Computed values

Task: estimate the r2SCAN result for Y2W3Si4 (yttrium tungsten silicide) (space group Pnma, No. 62).
Answer: formation energy from the elements -0.54 eV atom⁻¹

Task: estimate the HSE06 result for intermetallic Ca3In2Bi4 (space group Pnnm, No. 58).
Answer: theoretical E_g^SOC 0.00 eV

Task: estimate the r2SCAN result for intermetallic MnAu4Al (space group C2/m, No. 12).
Answer: magnitude of the spin contribution to the manganese magnetic moment in the presence of SOC 4.16 μ_B

Task: estimate the r²SCAN+rVV10 with HSE06 band edges result for In vacancy in CdInPS (space group R3m) (in the growth that favours it most) (remark: further charges may be stable).
Answer: formation energy at the VBM for charge state +3 1.33 eV, formation energy at the VBM for charge state +2 1.89 eV, formation energy at the VBM for charge state +1 1.88 eV, formation energy at the VBM for charge state 0 3.26 eV, formation energy at the VBM for charge state -1 4.34 eV and formation energy at the VBM for charge state -2 5.61 eV

Task: estimate the r2SCAN result for a (0 0 1)-oriented surface of TiNb2O7 (titanium niobium oxide) (space group P-1, No. 2).
Answer: valence band maximum below the vacuum level 6.83 eV

Q: What does r2SCAN give for intermetallic Y2NiAuGa4 (space group Amm2, No. 38) (remark: metallic, and in good metals electrons carry most of the heat)?
A: The Pugh's ratio B/G is 1.70, the longitudinal sound velocity is 4.75 km s⁻¹, the transverse sound velocity is 2.73 km s⁻¹, the mean sound velocity v_m is 3.03 km s⁻¹, the Debye temperature θ_D is 344 K and the minimum lattice thermal conductivity is 0.83 W/m-K.

Q: What does r²SCAN+rVV10 with HSE06 band edges give for Pd3Sn(100) on a KMnF3(100) substrate (remark: this method failed a lab check: a barrier's change between two metals on one substrate)?
A: The n-type Schottky barrier height is 3.60 eV and the p-type Schottky barrier height is 1.48 eV.

Q: What does r2SCAN give for InGeSbO6 (space group P42nm) (at 600 K)?
A: The phonon thermal conductivity along the a axis is 8.3 W/m-K, the lattice thermal conductivity κ_l in the b direction is 8.3 W/m-K and the lattice thermal conductivity along the c axis is 9.3 W/m-K.

Task: estimate the BEEF-vdW result for Pb2CdSnTe4 (lead cadmium tin telluride) (space group F222, No. 22) (remark: doubtful: it includes the strain energy of another functional's geometry).
Answer: ΔE vs. I4/mmm order -6.374 meV/atom

Task: estimate the HSE06 + spin-orbit coupling result for the MgSTe (25% Te)/HgMgSe (25% Hg) heterojunction on a (001) InP substrate.
Answer: conduction band offset ΔE_c (positive if lower in MgS0.75Te0.25) -1.01 eV, valence band offset ΔE_v (positive if lower in Hg0.25Mg0.75Se) 0.0888 eV, theoretical energy gap of MgS0.75Te0.25 3.09 eV and theoretical energy gap of Hg0.25Mg0.75Se 2.16 eV

Task: estimate the r²SCAN+U result for V4O9 (vanadium oxide) (space group Cmmm, No. 65).
Answer: a-axis hole effective mass 0.96 m_0, hole mass along the b-axis 2.2 m_0 and c-axis hole effective mass 26 m_0

Q: What does r²SCAN+rVV10 give for P-6m2 TaN(10-10) on Fm-3m Li2Se(110)?
A: The minimum distance across the interface d_min is 2.13 Å and the interfacial dipole is 0.59 eV.

Task: estimate the r2SCAN result for intermetallic Pd2NiIn (space group P4/mmm, No. 123).
Answer: cell volume per atom 15.0 Å³/atom

Q: What does HSE06 give for a neutral Te-on-Si antisite in Y4SiPTe2 (space group P2/m) (32-atom cell)?
A: The density of states within about 0.4 eV of the Fermi energy is 0.284 states/eV per atom.

Task: estimate the HSE06 + spin-orbit coupling result for IrN2 (iridium nitride) (space group P21/c, No. 14).
Answer: undoped Seebeck coefficient at 600 K in the density-of-states scattering model 846 μV K⁻¹ and undoped Seebeck coefficient at 900 K in the density-of-states scattering model 558 μV K⁻¹

Task: estimate the r2SCAN result for Ni12ZnAs3 (nickel zinc arsenide) (space group P4/mmm, No. 123).
Answer: EFG tensor eigenvalue V_zz for Zn 0.60 ×10²¹ V/m², (V_xx − V_yy)/V_zz at the Zn site 0.00, absolute value of eQV_zz/h at the zinc nucleus 1.76 MHz and highest zero-field quadrupole resonance frequency of the Zn nuclei 0.527 MHz

Task: estimate the r2SCAN result for intermetallic Sc12Co6Bi (space group Im-3, No. 204).
Answer: Fermi-level density of states 0.38 per eV per atom

Task: estimate the r²SCAN+rVV10 result for a (0 0 1)-oriented intermetallic Ti5Co6Ni surface (space group Immm, No. 71) (slab thickness = 17.8 Å) (remark: doubtful: it includes the strain energy of another functional's geometry).
Answer: surface energy σ 2.68 J/m^2

Q: What does r2SCAN give for Ba2HfTaS6 (barium hafnium tantalum sulfide) (space group R-3m, No. 166)?
A: The total DOS at the Fermi energy calculated with SOC is 0.12 per eV per atom.

Task: estimate the r²SCAN+rVV10 result for TlIn3S3 (space group Pnnm).
Answer: B_0 37 GPa

Task: estimate the revPBE result for m-ZrLi2O3.
Answer: formation energy from the elements -2.60 eV atom⁻¹
In experiments on it, the formation enthalpy is -1777 kJ/mol (298.15 K, isoperibol solution calorimetry).

Q: What does HSE06+D3 give for C2H7N3O2 (space group P-1) (at 2 GPa)?
A: The theoretical bandgap is 5.06 eV.

Q: What does HSE06 give for BaTe3O8 (space group C2/c)?
A: The theoretical E_g^dir is 4.09 eV, the theoretical E_g^SOC is 4.04 eV and the theoretical smallest same-k valence-to-conduction gap with SOC is 4.06 eV.

Q: What does r2SCAN give for a (1 1 1)-oriented intermetallic TiFe5 surface (space group F-43m, No. 216)?
A: The surface energy σ is 2.57 J/m^2.

Task: estimate the r²SCAN+rVV10 with HSE06 band edges result for Pm-3m TbHg(110) on Pnma SrCaSi(001) (remark: this method failed a lab check: a barrier's change between two metals on one substrate; 4f levels left out).
Answer: n-type Schottky barrier height 0.32 eV and p-type Schottky barrier height 0.52 eV

Q: What does r2SCAN give for intermetallic ZrTaSn (space group I4/mmm, No. 139)?
A: The spectral width of the indefinite-permittivity range is 0.00 eV and the mean interband ε″ (800–2500 nm) is 32.

Task: estimate the r2SCAN result for Tc2O3F2 (space group P-1).
Answer: largest sphere-integrated spin magnetic moment 1.30 μ_B

Task: estimate the r2SCAN result for Mg2PN3 (space group Cmc21, No. 36) (remark: signs depend on the cell's orientation).
Answer: ionic Pockels coefficient r33 -1.44 pm/V, ionic Pockels coefficient r13 0.44 pm/V, ionic Pockels coefficient r42 0.12 pm/V, ionic Pockels coefficient r23 0.45 pm/V and ionic Pockels coefficient r51 0.26 pm/V

Q: What does r2SCAN give for a (1 0 3)-oriented surface of BaSrF (barium strontium fluoride) (space group P4/nmm, No. 129)?
A: The surface energy σ is 0.40 J/m^2.

Task: estimate the r²SCAN+U result for MnBaP2O7 (space group P21/c, No. 14).
Answer: O 2p electron count per atom (filled states) 5.1 and centre of gravity of the occupied O 2p states with respect to the top of the valence band -3.81 eV

Q: What does r2SCAN give for Ta5Mo4Co (space group P4/mmm)?
A: The spectral width of the indefinite-permittivity range is 0.00 eV and the mean interband ε″ (800–2500 nm) is 48.

Task: estimate the HSE06 result for amorphous CaMgSi2O6 (remark: a learned potential made the glass).
Answer: theoretical gap including band-tail states 5.73 eV